{"formula": "AlSeBr", "sg": "Pmn21", "observed": "AlSeBr (monoclinic, P21/m): density = 2.98 g/cm³", "xc": "r2SCAN+D4", "ρ_calc [g/cm3]": 3.68, "energy relative to competing phases [meV/atom]": -29}
{"formula": "Sb4SeTe5", "sg": "P2/m", "case": "freestanding sheet, 2 monolayers", "xc": "PBE+D3(BJ)", "remark": "doubtful", "cleavage energy Ecl [J m⁻²]": 0.4}
{"formula": "Mo2NaS4", "sg": "C2/m", "xc": "r²SCAN", "magnetic moment [μ_B/atom]": 0.0}
{"formula": "β-silver gallium oxide", "observed": "band gap = 2.19 eV (powder)", "xc": "r2SCAN+rVV10", "computed bandgap [eV]": 0.7}